First-principles data

* AlGa$_2$As$_3$ (P31m): r2SCAN+D3(BJ) theoretical smallest direct gap 1.138 eV
* Ca$_2$C$_3$ (Pnnm): DFT (r2SCAN) theoretical smallest direct gap 2.210 eV
* Mo2VReS8 (Imm2), -1.2% biaxial strain in the (010) plane: rev-vdW-DF2 theoretical smallest direct gap 1.342 eV
* (11$\bar{2}$0)-oriented Al$_3$GaBAs$_5$ surface (R3m), film 3.9 angstroms in thickness: HSEsol theoretical smallest direct gap 2.381 eV
* CuBiSeTe (R$\bar{3}$m): evGW@r2SCAN theoretical smallest direct gap 0.764 eV
* PtSnS$_3$Se (Cm), two-dimensional structure, 3L: DFT-LDA theoretical smallest direct gap 1.100 eV
* C$_{10}$H$_{16}$N$_2$O$_3$Se$_4$ (C2/c): SCAN+rVV10 theoretical smallest direct gap 2.760 eV
* wakefieldite (VYO$_4$), +0.5% axial strain in the [001] direction: DFT-LDA theoretical smallest direct gap 2.823 eV; vs experiment: unstrained VYO4 (zircon, I41/amd): band gap 3.8 eV (single crystal, optical absorption and reflectance)
* Al$_2$HfF$_8$ (C2/m), (010) in-plane biaxial strain of +1%: hybrid DFT (HSE06) theoretical smallest direct gap 4.028 eV, hole mass (harmonic mean over directions) 1.987 m_e, energy relative to the unstrained cell 0.837 meV/atom, mean in-plane stress, positive in tension 1.582 GPa
* Ba2CN2I2 (C2/m), (010) surface, 7.1 Å film: DFT (r2SCAN) theoretical smallest direct gap 3.569 eV
* Na2ZnSiTe4 (I-4), at 2 GPa: DFT (r2SCAN) theoretical smallest direct gap 2.155 eV
* CdSiN2 (I-42d), at 15 GPa: hybrid DFT (HSE06) theoretical smallest direct gap 4.002 eV
* ordered AgBSTe$_{0.5}$Se$_{0.5}$ (C2): DFT (r2SCAN) theoretical smallest direct gap 1.837 eV
* zinc blende ZnS, +1.6% biaxial (110) strain at constant perpendicular cell length: SCAN theoretical smallest direct gap 2.453 eV; vs experiment: unstrained ZnS (β, F-43m): band gap 3.66 eV
* AlSb (F-43m), -1.2% biaxial strain in the (001) plane: PBEsol+SOC theoretical smallest direct gap 1.198 eV; vs experiment: unstrained AlSb (zincblende, F-43m): smallest direct gap 2.22 eV (298 K, electroreflectance)
* NbAlSr$_2$O$_6$ (I4/m): hybrid DFT (HSE06) (remark: doubtful) theoretical smallest direct gap 4.607 eV